Q: What does HSE06 hybrid DFT give for substitutional N on the Te site in AlInCu2Te4 [I-42m, No. 121]?
A: The acceptor level (1−/0) above E_v is 0.05 eV and the acceptor level (1−/0) below E_c is 1.15 eV.

Q: What does r2SCAN + spin-orbit coupling give for electron transport in AgBSe2 [P-1, No. 2]?
A: The thermoelectric power at 600 K and a carrier density of 1e+18 cm⁻³ is -517 uV/K, the thermoelectric power at 600 K and a carrier density of 1e+19 cm⁻³ is -322 uV/K, the thermoelectric power at 600 K and a carrier density of 1e+20 cm⁻³ is -152 uV/K and the thermoelectric power at 600 K and a carrier density of 1e+21 cm⁻³ is -42 uV/K.

Q: What does HSE06+D3 give for BePo (beryllium polonide) [F-43m, No. 216]?
A: The average volume per atom is 23.6 Å³/atom.

Q: What does r2SCAN meta-GGA give for Sr3SiP4 [Pnma, No. 62] (at 600 kelvin)?
A: The intragranular κ_lat along the a axis (grain size 100 nm) is 0.84 W/m-K, the b-axis κ_ph within one 100 nm crystallite is 1.0 W/m-K and the c-axis κ_ph within one 100 nm crystallite is 0.67 W/m-K.

Task: estimate the HSE06 hybrid DFT result for RhAsS [P213, No. 198].
Answer: ΔH_f -0.87 eV atom⁻¹

Q: What does HSE06 hybrid DFT give for GeF2 (germanium difluoride) [Pnma, No. 62]?
A: The electronic dielectric constant is 2.90, the refractive index is 1.70, the birefringence is 0.089, the optical reflectivity at photon energies below E_g is 0.068 and the electronic polarisability is 4.29 Å³ per formula unit.

Q: What does r2SCAN+rVV10 give for RuSrCsCl6 [P312, No. 149]?
A: The energy separation to the next valence band of the same spin is 0.01 eV.

Q: What does r2SCAN+U give for Mo2NiBaO8 [R-3, No. 148]?
A: The stiffness coefficient c15 is 4.8 GPa.

Task: estimate the r2SCAN meta-GGA result for SnB2TiO6 [R-3, No. 148] (remark: without LO-TO splitting).
Answer: highest Γ-point phonon frequency 1223 cm-1

Q: What does r2SCAN+rVV10 with HSE06 band edges give for an Ag3PSe4(010) [Pmn21]/indium monoselenide (0001) [P-6m2] stack?
A: The valence band offset E_v(Ag3PSe4) − E_v(InSe) is 0.01 eV and the conduction band offset E_c(Ag3PSe4) − E_c(InSe) is 0.24 eV.

Task: estimate the HSE06 hybrid DFT result for substitutional Cr on the Al site in amorphous Hf12.5Al25O62.5 (average over sites) (remark: this method failed its lab check; a learned potential made the glass).
Answer: U_eff (q = +1) 1.13 eV and U_eff (q = 0) 1.83 eV

Q: What does r2SCAN+rVV10 with HSE06 band edges give for P4/mmm CoPt(001) on F-43m SiGe(110) (remark: this method failed a lab check: a barrier's change between two metals on one substrate)?
A: The φ_Bn is 0.775 eV and the φ_Bp is 0.233 eV.

Task: estimate the r2SCAN meta-GGA result for Pt6Fe2V [Fmmm, No. 69].
Answer: V_zz(V) -1.58 ×10²¹ V/m², EFG asymmetry parameter η at the V site 0.07, magnitude of C_Q(V) 1.99 MHz, highest V NQR frequency 0.426 MHz, V_zz(Fe) 0.71 ×10²¹ V/m² and EFG asymmetry parameter η at the Fe site 0.40

Q: What does r2SCAN+SOC give for AgPdPtB [R3m, No. 160]?
A: The D(E) averaged from about 0.2 eV below to about 0.2 eV above E_F is 0.215 states/eV per atom and the mean Fermi speed is 7.405 10⁵ m/s.

Task: estimate the r2SCAN + spin-orbit coupling result for mobile holes (h⁺) in ZrBr (zirconium monobromide) [R-3m, No. 166] (remark: The undoped crystal's own electrons and holes change the coefficient by 10 μV/K or more up to 10²⁰ per cm³ at 300 K, up to 10²⁰ at 600 K and up to 10²⁰ at 900 K, and the second set's often at heavier doping and lower temperature too. Those values, of which some even have their sign reversed, hang on the gap, and on giving electrons and holes the same relaxation time. r2SCAN usually makes a gap too narrow. HSE06 gives these bands a gap of 0.13 eV).
Answer: thermoelectric power at 600 K and a carrier density of 1e+18 cm⁻³ -11 uV/K, thermoelectric power at 600 K and a carrier density of 1e+19 cm⁻³ -8 uV/K, thermoelectric power at 600 K and a carrier density of 1e+20 cm⁻³ 16 uV/K and thermoelectric power at 600 K and a carrier density of 1e+21 cm⁻³ 31 uV/K

Q: What does HSE06 hybrid DFT give for Ca2BiO4 [Fd-3m]?
A: The largest sphere-integrated O moment magnitude is 0.19 μ_B.

Q: What does r2SCAN meta-GGA give for Ga4IrRh3Y2 [P-4m2, No. 115]?
A: The bare Drude plasma energy is 4.21 eV, the lowest of the three principal unscreened plasma energies is 3.39 eV, the lowest plasmon energy is 13.84 eV, the plasmonic quality factor −ε_1/ε_2 at 633 nm is 0.19, the solar-weighted absorptance of an optically thick sample is 39 % and the visible light transmittance of a 10 nm film is 26 %.

Experimentally, Pb2VO8Se2Cl (P21) has a volume of 15.75 Å³/atom (293 K, diffraction).
Q: What does vdW-DF2 give for Pb2VO8Se2Cl [P21, No. 4]?
A: The average volume per atom is 17.1 Å³/atom.

Q: What does r2SCAN meta-GGA give for Sn2AlGaCa3 [Imm2, No. 44]?
A: The stiffness coefficient c44 is 18.6 GPa, the stiffness coefficient c55 is 33.4 GPa and the stiffness coefficient c66 is 32.3 GPa.

Task: estimate the HSE06 hybrid DFT result for B on Mg's site next to a vacancy of O in MgO [Fm-3m] (remark: B_Mg–v_O can rearrange into a lower defect).
Answer: triple donor level (2+/3+) above E_v 2.74 eV, triple donor level (2+/3+) below E_c 3.80 eV, double donor level (1+/2+) above E_v 3.86 eV, double donor level (1+/2+) below E_c 2.68 eV, donor level (0/1+) above E_v 5.32 eV and donor level (0/1+) below E_c 1.22 eV

Task: estimate the r2SCAN+U+rVV10 result for MoOF3 (molybdenum oxytrifluoride) [Cm, No. 8] (at 300 kelvin).
Answer: κ_ph 4.5 W/m-K, isotopically pure κ_ph 4.5 W/m-K, phonon thermal conductivity for a grain size of 100 nm 3.8 W/m-K, lattice contribution to the thermal diffusivity 1.7 mm²/s, C_V 2.63 MJ/(m³ K) and heat-capacity-weighted anharmonic phonon linewidth as a percentage of frequency 2.6

Task: estimate the r2SCAN meta-GGA result for Li3PSe3S [Cm, No. 8].
Answer: average volume per atom 22.1 Å³/atom

Task: estimate the r2SCAN+rVV10 result for SnPd3Sr3(041) surface [Cmcm, No. 63].
Answer: surface formation energy 0.84 J m-2

Task: estimate the r2SCAN+rVV10 result for Nd3DyS6 [R-3].
Answer: splitting of the top two valence bands 0.00 eV

Task: estimate the r2SCAN+rVV10 result for Bi3HfSr [Pbcm, No. 57].
Answer: mean Bader basin volume V_Bader of Sr 21.0 Å3, mean Bader basin volume V_Bader of Hf 17.2 Å3 and mean Bader basin volume V_Bader of Bi 39.4 Å3

Task: estimate the r2SCAN+rVV10 result for Tl3CrU3S8 [R-3m].
Answer: net magnetic moment μ 0.73 Bohr magnetons per atom

Task: estimate the HSE06 hybrid DFT result for Pt5Au [P4/mmm] (+2.4% biaxial strain in the (001) plane) (remark: without LO-TO splitting).
Answer: highest Γ-point phonon frequency 197 cm-1

Task: estimate the r2SCAN meta-GGA result for modderite (cobalt arsenide).
Answer: vib. free energy (50 K) 36 meV/atom, vib. free energy (100 K) 34 meV/atom, vib. free energy (200 K) 19 meV/atom, vib. free energy (298 K) -6 meV/atom, vib. free energy (600 K) -125 meV/atom and vib. free energy (1000 K) -342 meV/atom

Q: What does r2SCAN meta-GGA give for PtEuSi [P213, No. 198]?
A: The stiffness coefficient c11 is 118 GPa, the stiffness coefficient c12 is 80.2 GPa and the stiffness coefficient c44 is 35.4 GPa.

Q: What does SevenNet-l3i5 (machine-learned potential) give for GaIn2Sc2N5(010) surface [Immm, No. 71] (9.1 Å thick)?
A: The surface formation energy is 0.72 J m-2.

When Al21Pt8 (I41/a) is measured, the formation enthalpy is -2088 kJ/mol (quoted from the de Boer and Pretorius compilations).
Task: estimate the r2SCAN meta-GGA result for Al21Pt8 [I41/a, No. 88].
Answer: ΔH_f -0.81 eV atom⁻¹

Task: estimate the r2SCAN meta-GGA result for BaPtO3 [P63cm].
Answer: net magnetic moment μ 0.00 Bohr magnetons per atom